First-principles data

According to HSE06 hybrid DFT, Mg2STe [R3m] (+4.5% biaxial strain in the (0001) plane) has a theoretical electronic band gap of 2.48 eV.
At the HSE06 hybrid DFT level, monoclinic Nd2TiVO6 [#15] (remark: 4f levels left out) shows a theoretical electronic band gap of 1.52 eV.
According to DFT (PBEsol), hexagonal Zr6IrSe2 [#189] has a theoretical electronic band gap of 0.00 eV.
At the G0W0 from PBE level, rhombohedral Na2SrGeS4 [#161] (at the r²SCAN equilibrium geometry) shows a theoretical electronic band gap of 4.34 eV. When Na2SrGeS4 (R3c) is measured, the band gap is 3.8 eV (powder, optical absorption edge).
According to HSE06 hybrid DFT, a statistically disordered mixed crystal of BaCo0.25Mg0.75F4 [#36] has a theoretical electronic band gap of 5.18 eV.
At the HSE06 hybrid DFT level, tetragonal K2Li2TiS4 [#132] shows a theoretical electronic band gap of 3.25 eV.
According to PBE0, orthorhombic CsMgPdF5 [#74] has a theoretical electronic band gap of 4.12 eV.
According to HSE06 hybrid DFT, monoclinic Na2WO2F4 [#12] has a theoretical electronic band gap of 4.34 eV.
According to HSE06 hybrid DFT, monoclinic Ca2CuRhO6 [#14] has a theoretical electronic band gap of 0.00 eV.
At the r2SCAN+rVV10 level, ceria (CeO2) [Fm-3m] shows a theoretical electronic band gap of 2.22 eV. In the lab, CeO2 (Fm-3m) shows a band gap of 3.23 eV (fluorite, diffuse reflectance).
At the r2SCAN meta-GGA level, Zr3Ta [Pmmn] shows a theoretical electronic band gap of 0.00 eV.
According to HSE06 hybrid DFT, orthorhombic yttrium polyphosphate (YP3O9) [#20] has a theoretical electronic band gap of 7.61 eV.
According to HSE06 hybrid DFT, rhombohedral Na3FeSc2Ir2O9 [#160] has a theoretical electronic band gap of 1.51 eV.
According to DFT-LDA, tetragonal SnSi3 [#115] (P = 1 GPa) (remark: doubtful: the gap is so narrow that the bands may be crossed or inverted) has a theoretical electronic band gap of 0.08 eV.
According to HSE06+D3(BJ), trigonal Ti2SSeTe2 [#156] has a theoretical electronic band gap of 0.00 eV.
According to r2SCAN meta-GGA, tetragonal Y2Ir4AlSn3 [#115] has a theoretical electronic band gap of 0.00 eV.